r2SCAN meta-GGA run on double perovskite tricalcium tungstate finished: r2SCAN gap without the coupling = 3.63 eV [experiment: band gap = 3.6 eV (powder, diffuse reflectance)]
r2SCAN meta-GGA run on YPSe3S [P-1] finished: r2SCAN gap without the coupling = 1.82 eV